Computed values

| formula | space group | case | functional | remark | result | measured |
|---|---|---|---|---|---|---|
| Sc$_{2}$CF$_{2}$ | R-3m, no. 166 | for T = 300 K | r2SCAN+rVV10 | - | median phonon group velocity (heat-carrying modes, minimum-κ direction) 1.9 km/s; median lifetime of phonons carrying heat along the worst-conducting direction 13 ps | - |
| a-Sn$_{0.8}$B$_{0.2}$O$_{1.38}$N$_{0.35}$/4H-SiC stack | - | - | r2SCAN meta-GGA | a learned potential made the glass | insulator mass density ρ 5.535 g/cm³ | - |
| Mg$_{3}$B$_{2}$O$_{6}$ | Pnnm, no. 58 | for T = 600 K | r2SCAN meta-GGA | - | 50% thermal conductivity accumulation frequency at 100 nm grain size 146 cm⁻¹; 90% thermal conductivity accumulation frequency at 100 nm grain size 305 cm⁻¹ | - |
| wurtzite BeTe | P63mc | interstitial Cu, in the growth that favours it most | r2SCAN with HSE06 band edges | - | formation energy with the Fermi level at midgap 2.24 eV | - |
| KTl2TiBr6 | P-1 | - | r2SCAN+U+rVV10 | - | magnetic moment per atom 0.10 μB per atom | - |
| CeYbS3 | Cmcm | - | r2SCAN meta-GGA | - | bare plasma frequency ω$_{pl}$ 0.55 eV; v$_{F}$,rms 0.37 ×10⁵ m/s; ρ·λ 71.1 ×10⁻¹⁶ Ω m²; minimum plasma frequency 0.26 eV; maximum plasma frequency 0.83 eV; resistivity–mean free path product along the best axis 33.4 ×10⁻¹⁶ Ω m² | - |
| Sr2LaTaN4 | Pmn21 | electrons | HSE06 with spin–orbit coupling | - | thermoelectric power (TEP) at 300 K with doping of 1e+18 per cubic centimetre -512 uV/K; thermoelectric power (TEP) at 300 K with doping of 1e+19 per cubic centimetre -316 uV/K; thermoelectric power (TEP) at 300 K with doping of 1e+20 per cubic centimetre -144 uV/K; thermoelectric power (TEP) at 300 K with doping of 1e+21 per cubic centimetre -39 uV/K | - |
| CsTl2MgF5 | Immm | - | r2SCAN with spin–orbit coupling | - | hole-band spin splitting 0.00 meV; linear-in-k valence-band spin-splitting parameter 0.00 eV Å; conduction-band spin splitting Δ$_{c}$ 0.00 meV; linear spin-splitting coefficient of the conduction band 0.00 eV Å | - |
| ZnLaCa | I4mm, no. 107 | neutral missing Ca atom, simulation box of 27 atoms | HISS | - | D(E) averaged from about 0.4 eV below to about 0.4 eV above E$_{F}$ 0.880 states/eV per atom | - |
| NaPO$_{3}$ | P-1, no. 2 | interstitial Cu atom, growth conditions most conducive to defect formation | r2SCAN with HSE06 band edges | - | formation energy with the Fermi level at midgap 1.88 eV | - |
| Eu$_{2}$P$_{3}$O$_{10}$ | Cm, no. 8 | - | r2SCAN meta-GGA | - | mean atomic volume 12.6 Å³ per atom | - |
| SnPbO$_{3}$ | R-3c, no. 167 | under an applied pressure of 6 GPa | PET-OMAD-S (machine-learned potential) | - | mean atomic volume 13.0 Å³ per atom | SnPbO3 (Fd-3m) at ambient pressure: volume 15.39 Å³/atom (diffraction) |
| Al$_{2}$B$_{2}$P$_{3}$As | P3m1, no. 156 | - | HISS+SOC | - | theoretical band gap E$_{g}$ 0.99 eV | - |
| Ga$_{2}$ZnCu$_{2}$Pt$_{2}$ | C2/m, no. 12 | - | r2SCAN meta-GGA | - | bare plasma frequency ω$_{pl}$ 6.28 eV; v$_{F}$,rms 10.0 ×10⁵ m/s; ρ·λ 13.2 ×10⁻¹⁶ Ω m²; minimum plasma frequency 4.57 eV; maximum plasma frequency 7.83 eV; resistivity–mean free path product along the best axis 8.75 ×10⁻¹⁶ Ω m² | - |
| SmOF | R-3m | Mg on Sm's site | r2SCAN with HSE06 band edges | further charges may be stable | no-phonon line energy for electron trapping by the defect in charge state 0 4.82 eV; Franck–Condon shift for electron capture at charge 0 1.69 eV; mean phonon energy ħω for electron capture at q = 0 47 meV; Huang–Rhys factor (lower bound) for electron capture in the 0 charge state 36.2; classical electron capture barrier ΔE$_{b}$ (initial charge 0) 1.44 eV; emission maximum assuming radiative electron capture by a center of charge 0 3.13 eV | - |
| Sn$_{2}$Au$_{5}$Sr | Immm, no. 71 | - | r2SCAN meta-GGA | - | unscreened free-electron (Drude) plasma energy 5.03 eV; minimum principal-axis bare plasma energy ħω_p,min 4.93 eV; energy of the lowest plasmon mode 10.76 eV; localised surface plasmon Q factor (−ε$_{1}$/ε$_{2}$) for 633 nm light 0.40; total solar absorptance of an opaque surface 35 %; daylight transmittance of a 10 nm film 25 % | - |
| SiSe | Imma, no. 74 | - | r2SCAN+rVV10 | has imaginary modes | maximum imaginary frequency in the phonon spectrum (given as negative) -62 cm⁻¹ | - |
| Ca$_{2}$NF | Fd-3m, no. 227 | O replacing N | HSE06 hybrid DFT | further charges may be stable | transition level ε(+/-) measured from the VBM 2.19 eV; transition level ε(+/-) measured down from the CBM 0.80 eV | - |
| BaTa2Se6 | P-31m | - | DFT-LDA | doubtful | mean clamped-ion dielectric constant 13.38; n$_{∞}$ (orientational average) 3.658 | - |
| NbSeBr3 | P2/c | holes | r2SCAN with spin–orbit coupling | The undoped crystal's own electrons and holes change the coefficient by 10 μV/K or more up to 10¹⁹ per cm³ at 900 K, and the second set's often at heavier doping and lower temperature too. Those values hang on the gap, and on giving electrons and holes the same relaxation time. r2SCAN usually makes a gap too narrow. HSE06 gives these bands a gap of 1.68 eV | thermoelectric power (TEP) at 300 K with doping of 1e+18 per cubic centimetre 591 uV/K; thermoelectric power (TEP) at 300 K with doping of 1e+19 per cubic centimetre 393 uV/K; thermoelectric power (TEP) at 300 K with doping of 1e+20 per cubic centimetre 203 uV/K; thermoelectric power (TEP) at 300 K with doping of 1e+21 per cubic centimetre 61 uV/K | - |
| GaIn$_{2}$P$_{2}$Sb | Cm, no. 8 | - | r2SCAN meta-GGA | - | lowest optical phonon frequency at Γ (imaginary shown as negative) 51.66 cm⁻¹; Tr(κ$_{L}$)/3 at 300 K 16.30 W/(m·K); isotropic average of the lattice thermal conductivity tensor at 300 K in the absence of isotopic disorder 16.50 W/(m·K) | - |
| TaCu$_{3}$Te$_{3}$Se | R3m, no. 160 | for T = 300 K | r2SCAN+rVV10 | - | lattice contribution to the thermal conductivity 4.9 W/(m·K); lattice thermal conductivity without isotope scattering 5.0 W/(m·K); lattice thermal conductivity including grain-boundary scattering (100 nm grains) 2.5 W/(m·K); thermal diffusivity due to phonons 3.1 mm²/s; constant-volume heat capacity 1.60 MJ/(m³ K); specific-heat-weighted anharmonic phonon linewidth in percent of frequency 1.3 | - |
| CaRbCsFI$_{3}$ | Imm2, no. 44 | - | DFT (PBEsol) | - | mean atomic volume 38.4 Å³ per atom | - |
| PtK$_{2}$Cl$_{4}$F$_{2}$ | I4/mmm, no. 139 | - | HSE06 hybrid DFT | - | theoretical band gap E$_{g}$ 3.34 eV | - |